DFT results

Crystal, Space group, Case, experimental value, Theory, Remark, Calculated bandgap [eV]
Ba₂CuZrS₅ (barium copper zirconium sulfide), "Cmc2₁, no. 36", -, -, HSE06 hybrid DFT, -, 0.00
Sr2Bi2O7, Imma, -, -, HSE06 hybrid DFT, -, 1.67
GaN₄PZn₂, "I4̄, no. 82", +3% biaxial strain in the (001) plane, -, M06-SX, -, 4.02
CaSn₂Te₃ (calcium tin telluride), "Immm, no. 71", -, -, vdW-DF3-opt1, -, 0.71
boron subphosphide (B₆P), "R3̄m, no. 166", on the r2SCAN structure, "band gap = 3.4 eV (rhombohedral, 298 K, indirect)", G₀W₀@HSE06, -, 3.51
KLiFe₂Cl₈ (potassium lithium iron chloride), "C2/m, no. 12", -, -, HSE06 hybrid DFT, -, 3.54
iron mononitride (FeN), "I4/mmm, no. 139", -, -, r2SCAN meta-GGA, -, 0.00
Co₃Ge₂Mn₃SiZr₃, "Imm2, no. 44", -, -, r2SCAN meta-GGA, -, 0.39
Y₄Mg₃Cu intermetallic, "P4/mmm, no. 123", -, -, r2SCAN meta-GGA, -, 0.00
As₂Ba₃OZn, "P4/mmm, no. 123", at 2 GPa, -, PBE0, -, 1.71
Ge₃Se₂SnTe₂, "P4mm, no. 99", +0.8% uniaxial strain along [110], -, WC, -, 0.37
Ca₈AuGa₂ intermetallic, "C2/m, no. 12", -, -, r2SCAN meta-GGA, -, 0.00
HfCuIn intermetallic, "Immm, no. 71", -, -, BLYP, -, 0.00
Cr3Si, Pm-3n, "-3.6% biaxial strain in the (110) plane, other dimensions held", "unstrained Cr3Si (A15, Pm-3n): band gap = 0 eV (metallic, no gap)", HSE06 hybrid DFT, -, 0.00
LiTlCl₂ (lithium thallium chloride), "Cmcm, no. 63", -, -, HSE06 hybrid DFT, -, 4.14
CrRh₆Ga intermetallic, "P4/mmm, no. 123", -, -, r2SCAN meta-GGA, -, 0.00
C₁₄H₈Cl₂N₄O₂, "C2/m, no. 12", -, -, r²SCAN+rVV10, -, 3.72
Ni₇In₄Sn₃ intermetallic, "P6/m, no. 175", -, -, r2SCAN meta-GGA, -, 0.00
MgAgCl₃ (magnesium silver chloride), "P3̄1m, no. 162", +2.4% biaxial strain in the (11-20) plane, -, HSEsol, -, 4.41
BaNa₂Y intermetallic, "P4/mmm, no. 123", -, -, HSE06 hybrid DFT, doubtful: it relaxed to a cell whose proportions differ from the given one's by over 8%, 0.00
lithium tantalate (LiTaO₃), "Pnma, no. 62", -, "LiTaO3 (near-stoichiometric ferroelectric LiTaO3, R3c): optical gap = 4.7 eV (UV-visible-NIR absorption)", r2SCAN meta-GGA, -, 3.09
MgPd₄In₃ intermetallic, "I4/mmm, no. 139", -, -, r2SCAN meta-GGA, -, 0.00
(0 1 0)-oriented FO₇Ta₃ surface, "Cmmm, no. 65", 10.7 Å film, -, HSE06 hybrid DFT, -, 3.80
Gd₃Cu₂AgO₆ (gadolinium copper silver oxide), "C2/m, no. 12", -, -, DD-RSH-CAM, -, 4.40
O₄SbW, "Pnc2, no. 30", -, -, HSE06 hybrid DFT, -, 0.00
Hf3Pt4Bi2Sb2, I-42m, -, -, r2SCAN meta-GGA, -, 0.54
Rb₃Tl₂Br₉ (rubidium thallium bromide), "P3̄m1, no. 164", -, -, HSE06 hybrid DFT, -, 0.84
CaMnO₂ (calcium manganese oxide), "Fd3̄m, no. 227", -, -, HSE06 hybrid DFT, -, 3.90
Br₄Rb₂S, "I4/mmm, no. 139", +1.5% shear strain between [100] and [001], -, GW (G₀W₀@r²SCAN), -, 4.36
Ce₂RhIn₈ intermetallic, "P4/mmm, no. 123", -, "band gap = 0 eV (a metal, no gap)", r2SCAN meta-GGA, -, 0.00
lanthanum fluoride selenide (LaSeF), "R3̄m, no. 166", -, "LaSeF (P4/nmm): band gap = 2.3 eV (powder, diffuse reflectance)", LC-ωPBE, -, 7.94
C12H13FO4, P21, -, -, HSE06 hybrid DFT, -, 4.50